r²SCAN+rVV10 gives PdBaP in P2₁/c an energy above the convex hull of 9 meV atom⁻¹, an atomisation energy per atom of 4.51 eV per atom and a mass per unit volume of 6.12 g/cm3.
r²SCAN+SOC predicts that a (11-20)-oriented In₄Ag₂RhBa surface in R-3m (11.5 Å film) (remark: doubtful) has a N(E) within ~0.2 eV of EF of 0.391 states/eV per atom.
r²SCAN+rVV10 gives Bi₂ZnSr₂ in Ibam an E_form of -0.86 eV per atom.
r²SCAN gives Ti5IrZn4 in P4/mmm a Ti–Ir nearest-neighbor distance of 2.68 angstrom and a Ti–Zn nearest-neighbor distance of 2.69 angstrom.
r²SCAN gives VTiMnSe₄ in Cm (at 600 K) a percentage ratio of third-order to harmonic forces under classical thermal sampling of 26, a four-phonon percentage of the total scattering rate of heat-carrying phonons of 11 and a wave-like tunneling share of κL in percent of 15.
HSE gives matlockite-type BaFBr in P4/nmm a computed band-gap energy of 6.10 eV. Experiment gives it an optical gap of 7.6 eV (excitation spectrum threshold).
HSE predicts that a (0001)-oriented beryllium oxide surface in P6₃/m (4.1 Å film) has a computed direct band gap of 6.958 eV. When bulk BeO (wurtzite, P63mc) is measured, the band gap is 10.6 eV.
GGA-PBEsol predicts that AuAsO₄ in C2/c (remark: doubtful: it relaxed to a cell whose proportions differ from the given one's by over 8%) has a Debye temperature (elastic) of 195.2 K.
PBEsol+DMFT predicts that ReV in Pm-3m has a max. long-lived d moment (PM state) of 0.071 μ_B, a max. d-shell μ_inst of 1.753 μ_B and a ratio of the quasiparticle effective mass to the band mass of 1.085.
r²SCAN predicts that Mg₂Ca₄Ba in Cmmm has a Bader volume averaged over Ba sites of 38.3 Å³, a Bader volume averaged over Ca sites of 31.7 Å³ and a Bader volume averaged over Mg sites of 63.2 Å³.
r²SCAN predicts that InNi₂₁B₂₀ in Pm-3m has a Bader volume averaged over Ni sites of 10.0 Å³, a Bader volume averaged over In sites of 18.5 Å³ and a Bader volume averaged over B sites of 6.6 Å³.
r²SCAN predicts that tetrairon nitride in R-3m has an E_form of 0.14 eV per atom. As measured, Fe4N (γ' face-centred cubic, Pm-3m) has a formation enthalpy of -2.6 kcal/mol.
r²SCAN+rVV10 with HSE06 band edges predicts that the cubic ZrOS(100)/rhombohedral RbLuO₂(0001) interface, coincidence cell 2 has a valence band offset Ev(film) − Ev(substrate) of -2.24 eV and a conduction band offset Ec(film) − Ec(substrate) of -3.93 eV.
GGA-PBEsol predicts that 2H-barium nickelate in P6₃/mmc (-0.75% biaxial strain in the (10-10) plane) has a frequency of the lowest Γ-point optical mode (negative values denote imaginary frequencies) of 12.26 1/cm.
r²SCAN gives the Hf₂Cu–In₂AsP(001) interface an interface energy per unit area of -0.11 J/m2.
r²SCAN gives a random alloy of Co₂FeGa₀.₅Si₀.₅ in Fm-3m an E_form of -0.35 eV per atom.